Computed values

With r²SCAN+rVV10, we obtain for Ag2CrV2Te6 (space group C2/m, #12) a formation energy from the elements of -0.3 eV atom⁻¹.
Calculations on GaPSe2S2 (space group P21/c, #14) with r2SCAN yield a formation energy from the elements of -0.4 eV atom⁻¹.
Calculations on Ti3VC3N (space group R3m) with HSE06 (remark: doubtful: it includes the strain energy of another functional's geometry) yield a formation energy from the elements of -1.2 eV atom⁻¹.
With SevenNet-0+D3(BJ) (machine-learned potential), we obtain for Sr2Zr3O8 (space group C2/m, #12) a formation energy from the elements of -3.3 eV atom⁻¹.
Calculations on In3GaS4Te2 (space group Cm) with PET-OMAD-S (machine-learned potential) yield a formation energy from the elements of -0.4 eV atom⁻¹.
Calculations on kesterite Cu2ZnGeS4 (space group I-4, #82) with LAK yield a formation energy from the elements of -0.6 eV atom⁻¹.
With MS2, we obtain for KLi3H4Se4 (space group P2, #3) (remark: doubtful: it includes the strain energy of another functional's geometry) a formation energy from the elements of -0.7 eV atom⁻¹.
With r2SCAN, we obtain for Cu3Zr3Te8 (space group R-3m, #166) a formation energy from the elements of -0.6 eV atom⁻¹.
With r2SCAN, we obtain for CdZn3Se4 (space group Amm2, #38) a formation energy from the elements of -0.8 eV atom⁻¹.
With RPA@r²SCAN, we obtain for Ca2YSe3 (space group P-3m1) a formation energy from the elements of -2.2 eV atom⁻¹.
Calculations on TlIn3Br4 (space group Cmmm, #65) with r²SCAN+rVV10 yield a formation energy from the elements of -0.7 eV atom⁻¹.
With BEEF-vdW, we obtain for Sc2AlN3 (space group C2/m, #12) a formation energy from the elements of -1.6 eV atom⁻¹.
Calculations on Y3Sc2GaSe6 (space group Cm) with MS0 yield a formation energy from the elements of -1.6 eV atom⁻¹.
With r2SCAN, we obtain for Sc2Rh2Ga (space group Immm, #71) a formation energy from the elements of -0.9 eV atom⁻¹.
With r2SCAN, we obtain for WCoRuIr (space group Pmmm) a formation energy from the elements of -0.1 eV atom⁻¹.
Calculations on SrAgP (space group P63/mmc, #194) with r2SCAN yield a formation energy from the elements of -0.9 eV atom⁻¹.
Calculations on InRh3Te5 (space group P2/m, #10) with r2SCAN yield a formation energy from the elements of -0.5 eV atom⁻¹.
Calculations on BAl2P2As (space group I-4m2, #119) with PET-OMAD-S (machine-learned potential) yield a formation energy from the elements of -0.2 eV atom⁻¹.
With r²SCAN+rVV10, we obtain for Ga2ThBr6 (space group Pnnm, #58) a formation energy from the elements of -1.3 eV atom⁻¹.
Calculations on NiW3B4 (space group Cm, #8) with PET-OMat-S (machine-learned potential) yield a formation energy from the elements of -0.3 eV atom⁻¹.
Calculations on Rb3Co(CN)6 (space group P21/c, #14) with r2SCAN yield a formation energy from the elements of -0.2 eV atom⁻¹.
With r2SCAN, we obtain for LaCu2InSi (space group P4/nmm, #129) a formation energy from the elements of -0.5 eV atom⁻¹.
With r2SCAN, we obtain for LaIrCu (space group Imma, #74) a formation energy from the elements of -0.5 eV atom⁻¹.
With r2SCAN, we obtain for Cu2InGaS4 (space group I-42m) a formation energy from the elements of -0.7 eV atom⁻¹.
Calculations on TaWS2Se2 (space group R3m, #160) with r²SCAN+D3(BJ) yield a formation energy from the elements of -0.9 eV atom⁻¹.
With r2SCAN, we obtain for TiNbN2 (space group Pmm2, #25) a formation energy from the elements of -1.4 eV atom⁻¹.
With r2SCAN, we obtain for a chemically disordered alloy of Ag0.75Li0.25TaO3 (space group R3c, #161) a formation energy from the elements of -2.4 eV atom⁻¹.
With HSE06, we obtain for SrPt3Al2 (space group P6/mmm, #191) a formation energy from the elements of -1.2 eV atom⁻¹.
Calculations on NbMoB4 (space group P6/mmm, #191) ((1,1) superlattice) with PBEsol yield a formation energy from the elements of -0.6 eV atom⁻¹.
Calculations on FeSc2GaO6 (space group Ibca) with r²SCAN+U yield a formation energy from the elements of -2.9 eV atom⁻¹.
Calculations on Zr2Pt2Al (space group P4/mbm, #127) with r2SCAN yield a formation energy from the elements of -1.0 eV atom⁻¹.
Calculations on In3Ni2 (space group Immm, #71) with HSE06 yield a formation energy from the elements of 0.0 eV atom⁻¹. Measurements on In3Ni2 (P-3m1) find a formation enthalpy of -104 kJ/mol (at 298 K).